First-principles data

When PtRh (P-6m2) is calculated with optB88-vdW, the lowest optical phonon at the zone centre (negative if imaginary) is 82.86 cm⁻¹.
When Sc2RuPt3Si4 (P-4m2) is calculated with DFT-r2SCAN, the permittivity at 633 nm (ε1) is 4.4 and the permittivity at 633 nm (ε2) is 19.
When Dy(OH)2Cl (P21/m) is calculated with r2SCAN+rVV10, the formation energy is -2.38 eV per atom.
When Hf3TaFe8 (R3m) is calculated with DFT-r2SCAN, the net magnetic moment is 1.23 μB per atom.
We ran r2SCAN+rVV10 on melt-quenched amorphous IGTO (In:Sn:Ga = 41:40:19) (remark: a learned potential made the glass) and found that its mean Born charge (Ga) is 3.02 e, its mean Born charge (In) is 3.33 e, its mean Born charge (O) is -2.09 e and its mean Born charge (Sn) is 4.04 e.
When an O interstitial (O_{i}) in melt-quenched amorphous SiO2 (mean over sites) is calculated with DFT-HSE06 (remark: this method failed its lab check; a learned potential made the glass; HSE06 spreads holes too much in silica), the transition level above valence band (0/-2) is 4.37 eV and the transition level below conduction band (0/-2) is 3.12 eV.
We ran DFT-PBEsol on CaAgTeF (P4/nmm) (-1% uniaxial strain along [001]) and found that its energy relative to the unstrained cell is 0.310 meV/atom and its uniaxial stress, positive in tension is -0.473 GPa.
When a vacancy on the Cd sublattice (V_{Cd}) in hexagonal CdTe is calculated with r2SCAN+rVV10 with HSE06 band edges (remark: further charges may be stable), the transition level above valence band (+2/0) is 0.06 eV, the transition level below conduction band (+2/0) is 1.55 eV, the transition level above valence band (-1/-2) is 0.68 eV and the transition level below conduction band (-1/-2) is 0.94 eV.
We ran DFT-HSE06 on a neutral Ba-on-Al antisite in BaMnAl3 (Pm-3m) (40-atom cell, from the pure elements) (remark: doubtful: it includes the strain energy of another functional's geometry) and found that its formation energy is 2.80 eV.
When a film of Au(001) on Si3N4(10−10) (β-silicon nitride type) is calculated with r2SCAN+rVV10, the spacing is 2.03 Å.
When Rh7WSe36Cl24 (P1) is calculated with r2SCAN+rVV10, the density is 4.30 g/cm³, the energy above competing phases is 33 meV/atom and the cohesive energy is 3.08 eV/atom.
We ran DFT-r2SCAN on Sr2Pt3AlGe4 (P-4m2) and found that its mean Bader basin volume (Sr) is 17.7 Å³, its mean Bader basin volume (Pt) is 25.1 Å³, its mean Bader basin volume (Al) is 10.1 Å³ and its mean Bader basin volume (Ge) is 19.3 Å³.
We ran DFT-r2SCAN on CaCuN (C2/c) and found that its mean Bader basin volume (Ca) is 13.2 Å³, its mean Bader basin volume (Cu) is 16.8 Å³ and its mean Bader basin volume (N) is 16.2 Å³.
We ran PBE0 on YRhH6 (R-3m) (-3% uniaxial strain along [0001]) and found that its computed band gap is 2.68 eV.
When ordered Rb0.5K0.5F3 (C2/m) is calculated with DFT-r2SCAN, the field gradient Vzz (Rb) is 7.17 ×10²¹ V/m², the field gradient's asymmetry (Rb) is 0.22, the quadrupole coupling size (Rb) is 23.1 MHz, the highest NQR line (Rb) is 11.7 MHz, the field gradient Vzz (K) is 3.18 ×10²¹ V/m² and the field gradient's asymmetry (K) is 0.25.
We ran r2SCANh on ordered AgIn0.5Ga0.5Se2 (I-42m) and found that its computed smallest direct gap is 0.861 eV. Experiment gives AgIn0.5Ga0.5Se2 (alloy, I-42d) a band gap of 1.4 eV (optical transmission edge).
We ran HSE06 + SOC on holes in W2SeS3 (P-6m2) and found that its Seebeck coefficient at 900 K (doping 1e+18 per cm³) is 519 μV/K, its Seebeck coefficient at 900 K (doping 1e+19 per cm³) is 341 μV/K, its Seebeck coefficient at 900 K (doping 1e+20 per cm³) is 166 μV/K and its Seebeck coefficient at 900 K (doping 1e+21 per cm³) is 83 μV/K.
When HfPt2Ga2 (Pmmn) is calculated with DFT-r2SCAN, the interband ε2 (0.5 eV) is 28, the interband ε2 (0.75 eV) is 33, the interband ε2 (1 eV) is 35, the interband ε2 (1.25 eV) is 27, the interband ε2 (1.5 eV) is 25 and the interband ε2 (2 eV) is 19.
We ran HISS on Sr2PdNiAs4(110) (Amm2) (7.8 Å film) and found that its work function is 3.80 eV.
When AgGa3Al (Pmma) is calculated with DFT-r2SCAN, the volume is 18.0 Å³ per atom.
When hexagonal WSe2(0001) with a tetragonal TlInSe2(110) overlayer is calculated with r2SCAN+rVV10 with HSE06 band edges, the valence offset (film less substrate) is 0.521 eV and the conduction offset (film less substrate) is 0.0543 eV.
We ran DFT-r2SCAN on scheelite-type YVO4 (I41/a) (at 300 K) and found that its lattice thermal conductivity is 7.2 W/(m K), its isotopically pure lattice thermal conductivity is 7.3 W/(m K), its lattice thermal conductivity in 100 nm grains is 5.5 W/(m K), its lattice thermal diffusivity is 2.8 mm²/s, its isochoric heat capacity is 2.60 MJ/(m³ K) and its heat capacity weighted anharmonic linewidth percent of frequency is 1.6. Experiment gives YVO4 (I41/amd) a thermal conductivity of 9.5 W/(m K) (single crystal, along c, undoped, approximate literature average).
When Mn2Rh3Ga (Cmmm) is calculated with DFT-r2SCAN, the states at the Fermi level per eV per atom of its element (Mn 3d) is 0.24, the states at the Fermi level per eV per atom of its element (Rh 4d) is 0.45, the states at the Fermi level per eV per atom of its element (Ga 4s) is 0.022 and the states at the Fermi level per eV per atom of its element (Ga 4p) is 0.14.
When Y6Bi2SbSe3 (C2/m) is calculated with r2SCAN+rVV10, the formation energy is -1.62 eV per atom.